Cl₂InP₂V (Pm) / r2SCAN meta-GGA / largest spin moment on one atom 1.909 μB
L12 Tl₃Y / the RPA on formation and cohesion (on PBEsol's orbitals) / cohesive energy by the RPA 2.90 eV per atom / formation energy by the RPA -0.29 eV per atom
HgPbY (P6̄2m) / r2SCAN meta-GGA / density 10.25 g/cm³ / cohesive energy 2.86 eV/atom / states at Fermi level 0.568 per eV per atom
TlLaSe2 (P63/mmc) / r²SCAN+rVV10 / density 6.55 g/cm³ / energy above competing phases 7 meV/atom / cohesive energy 4.63 eV/atom
Ba₂GeHg (Fm3̄m) / r²SCAN+rVV10 / bulk modulus 33 GPa
hafnium oxide (I4₁/amd), in the TiO₂ lattice / GW (G0W0@PBE) / calculated band gap 6.31 eV [measured: unstrained HfO2 (amorphous): band gap = 5.7 eV (electron energy loss spectroscopy)]
Heusler ScCu2Ga (Fm-3m) / GGA-PBE / density 6.74 g/cm³ / energy above competing phases -6 meV/atom / cohesive energy 3.83 eV/atom / states at Fermi level 0.36 per eV per atom
ordered CaI₁.₂₅Br₀.₇₅ (Cm) / GGA-PBEsol / volume 37.1 Å³ per atom
NaCl-type mercury sulfide / revPBE (remark: doubtful: it includes the strain energy of another functional's geometry) / energy relative to the zinc blende structure 221.3 meV/atom
lithium metavanadate (Cmce) / r²SCAN+rVV10 / bulk modulus 57 GPa
BrPaSe₂ (P2₁/m) / HSE06 hybrid DFT / calculated band gap 0.96 eV
zincblende boron phosphide (F4̄3m) / GW (G0W0@PBE) / calculated band gap 1.97 eV [measured: band gap = 2.0 eV (adamantine, 300 K)]
ordered Si₂.₅Ge₀.₅N₄ (I4̄) / GGA-PBE / formation energy -0.82 eV per atom
B₂CsO₆Ta (P6̄2m) / r2SCAN meta-GGA / calculated band gap 3.39 eV
Al₃Ir (R3̄m) / PET-OMat-S (machine-learned potential) / formation energy -0.35 eV per atom
LiCu(BF4)F2 (C2/m) / r2SCAN meta-GGA / calculated band gap 2.10 eV
C₂HfMoV (R3m) / GGA-PBEsol / volume 11.8 Å³ per atom
B1 beryllium oxide / PET-OMAD-S (machine-learned potential) / volume 5.9 Å³ per atom [measured: BeO (P63mc): volume = 6.90 Å³/atom (diffraction)]
AsMnNiO₅ (C2/c) / r2SCAN meta-GGA / formation energy -1.54 eV per atom
Al₃LaNi₂ (Cmcm) / r2SCAN meta-GGA / phonon-limited resistivity at 300 K along the best direction 16.94 μΩ cm / ratio of the highest to the lowest resistivity by direction 1.83 / phonon-limited resistivity at 77 K by Ziman's formula in r2SCAN 3.39 μΩ cm / rise of the phonon-limited resistivity with temperature at 300 K in r2SCAN 0.373 % per K / Drude lifetime of the electrons at 300 K in r2SCAN 18.9 fs / plasma energy in r2SCAN 3.35 eV
KNaTe (P4/nmm) / r²SCAN+D3(BJ) / lowest optical phonon at the zone centre (negative if imaginary) 61.41 cm⁻¹
CCuNb₂ MAX phase / r2SCAN meta-GGA / density 7.77 g/cm³ / energy above competing phases 192 meV/atom / cohesive energy 6.34 eV/atom / states at Fermi level 0.64 per eV per atom
SbFeO2F2 (C2/c), +1% biaxial strain in the (100) plane / r2SCAN meta-GGA / largest spin moment on one atom 4.162 μB / energy relative to the unstrained cell 0.766 meV/atom / mean in-plane stress, positive in tension 1.394 GPa
cubic diamond (carbon), -0.8% isotropic strain within the (001) plane / PET-OMat-S (machine-learned potential) / mean lattice thermal conductivity at 300 K 2356 W/(m K) / lattice thermal conductivity across the c axis at 300 K 2357 W/(m K) / lattice thermal conductivity along the c axis at 300 K 2354 W/(m K) / mean lattice thermal conductivity at 300 K with a single isotope of each element 3329 W/(m K) [measured: unstrained C (Fd-3m): thermal conductivity = 2400 W/(m K) (single crystal, 295 K); unstrained C (diamond, Fd-3m): thermal conductivity = 2000 W/(m K) (type I), thermal conductivity = 2000 W/(m K)]
zincblende gadolinium monoxide / HSEsol / largest spin moment on one atom 7.015 μB
Cu₂Li₂S₄Si (Pnma) / r²SCAN+rVV10 / formation energy -0.88 eV per atom
Cs₂N₈ (Imm2) / HSE06 hybrid DFT / formation energy 0.01 eV per atom
zincblende aluminum phosphide (F4̄3m), -1% uniaxial deformation along [111] / GGA-PBEsol (remark: doubtful) / lattice thermal conductivity along the c axis at 300 K 83.72 W/(m K) [measured: unstrained AlP (sphalerite, F-43m): thermal conductivity = 92 W/(m K) (300 K)]
AgTbTe₂ (P4̄2₁m) / HSE06 hybrid DFT (remark: 4f levels left out) / calculated band gap 1.46 eV
NbMoCo6 (P-6m2) / GGA-PBE / formation energy -0.11 eV per atom
VSb2 (I4/mcm) / GGA-PBEsol / volume 19.5 Å³ per atom [measured: volume = 20.18 Å³/atom (293 K, diffraction)]
CuAu-I Ga₀.₅Al₀.₅As / DFT-LDA / volume 22.4 Å³ per atom